| Crystal | Space group | Case | Theory | Remark | Result | experimental value |
|---|---|---|---|---|---|---|
| Y3ZnAl2 | P4/mmm | (100) surface, ending in ZnAl2 over 3 Y | r²SCAN | - | work function 4.21 eV | - |
| TiN(001)–Ca-terminated CaTiO3(010) interface | - | - | r2SCAN+rVV10 with HSE06 band edges | - | electron barrier 0.30 eV | - |
| Ga1 La1 Zn2 | Amm2, no. 38 | - | r²SCAN | - | wavelength (dip in reflectance) 690 nm; reflectance (dip in reflectance) 60 % | - |
| Hf1 Ir2 Sc1 | I4/mmm, no. 139 | - | r²SCAN | - | elastic constant (C11) 292 GPa; elastic constant (C12) 148 GPa; elastic constant (C13) 164 GPa; elastic constant (C33) 287 GPa; elastic constant (C44) 85.3 GPa; elastic constant (C66) 102 GPa | - |
| NiAs-type nickel(II) sulfide | - | - | HSE | - | calculated band gap 2.16 eV | band gap 0.15 eV (hexagonal NiAs-type, low-temperature phase, single crystal, optical reflectivity) |
| Sr5CaMg6 | Immm | - | r²SCAN | - | colour CIELAB (L*) 82; colour CIELAB (a*) -5; colour CIELAB (b*) 1; colour CIELAB (C*) 6 | - |
| Cu3 La1 Rh2 | P6/mmm, no. 191 | - | r²SCAN | - | electrons per atom (filled shells, Cu 3d) 9.7; band centre from the Fermi level (filled shells, Cu 3d) -2.84 eV | - |
| Cr2 O6 Zn1 | C2/m, no. 12 | - | r2SCAN+U | - | mean spins with what they induce (Cr) 1 μB | - |
| weberite-type Na2ZnAlF7 | - | - | r²SCAN | - | shear modulus 37.8 GPa; Young's modulus 96.3 GPa; Poisson ratio 0.27; density 3.44 g/cm³; hydrostatic bulk modulus 70.3 GPa; universal anisotropy index 0.16 | - |
| Ca1 Cu1 Ge1 Si2 Sr1 | Fmmm, no. 69 | (010) surface plane, terminated by a half layer of SrCa, with CuGeSi2 beneath | r²SCAN | - | outer atoms move out from slab middle (Sr) -0.19 Å; outer atoms move out from slab middle (Ca) -0.53 Å | - |
| Ni2Cu5Ga | Pbam | - | r²SCAN | - | width of hyperbolic range 0.00 eV; mean interband ε2 from 800 to 2500 nm 58 | - |
| C1 Co1 Fe2 Zn1 | C2/m, no. 12 | - | r²SCAN | - | field gradient Vzz (Zn) 0.73 ×10²¹ V/m²; field gradient's asymmetry (Zn) 0.01; quadrupole coupling size (Zn) 2.16 MHz; highest NQR line (Zn) 0.647 MHz; field gradient Vzz (C) -0.14 ×10²¹ V/m²; field gradient's asymmetry (C) 0.36 | - |
| tin ditelluride | I-42d, no. 122 | - | r2SCAN+rVV10 | - | formation energy -0.13 eV/atom | - |
| Cd4HgZnS6 | P3m1 | - | PET-OMAD-S (machine-learned potential) | - | shear modulus (Hill average) 17.25 GPa; Young's modulus (Hill average) 47.29 GPa; elastic constant C11 82.49 GPa; elastic constant C12 50.73 GPa; elastic constant C13 45.51 GPa; elastic constant C33 102.6 GPa | - |
| Mg1 Sc1 Zn4 | Pmmm, no. 47 | - | HSE | - | lowest optical phonon at the zone centre (negative if imaginary) 75.16 cm⁻¹ | - |
| Ag3 Ga4 | P-1, no. 2 | - | r²SCAN | - | permittivity at 633 nm (ε1) -23; permittivity at 633 nm (ε2) 27 | - |
| V4Cu2CN | P-3m1 | - | r2SCAN+SOC | - | formation energy -0.45 eV/atom | - |
| ordered Mg0.25Cd0.75Te | Amm2, no. 38 | interstitial Cd | r2SCAN+rVV10 with HSE06 band edges | further charges may be stable | transition level above valence band (+1/0) 1.60 eV; transition level below conduction band (+1/0) 0.31 eV | - |
| As2 Ca5 | P-1, no. 2 | - | HSE | - | calculated band gap 0.00 eV | - |
| F8 Ge3 | P21/c, no. 14 | O substituting for F, 4e position (0.02, 0.56, 0.36), grown under conditions most conducive to this defect | r2SCAN+rVV10 with HSE06 band edges | - | formation energy with Fermi level at valence band top (charge 0) 1.21 eV; formation energy with Fermi level at valence band top (charge -1) 3.59 eV | - |
| CaPbMnCl6 | P-31c | - | r2SCAN+U+rVV10 | - | rms displacement at 298 K (Ca, c) 0.161 Å; rms displacement at 298 K (Ca, perpendicular to c) 0.126 Å; rms displacement at 298 K (Pb, c) 0.126 Å; rms displacement at 298 K (Pb, perpendicular to c) 0.134 Å; rms displacement at 298 K (Mn, c) 0.153 Å; rms displacement at 298 K (Mn, perpendicular to c) 0.128 Å | - |
| tungsten hexaazide | P-3, no. 147 | - | HSE06+D3 | - | formation energy 0.67 eV/atom | - |
| CuAu2Br6 | P21/c | - | r2SCAN+rVV10 | - | mean Bader charge (Cu) 0.81 e; mean Bader charge (Au) 0.45 e; mean Bader charge (Br) -0.29 e | - |
| Cr1 Na4 O4 | P-1, no. 2 | - | r2SCAN+U | - | bulk modulus 60 GPa | - |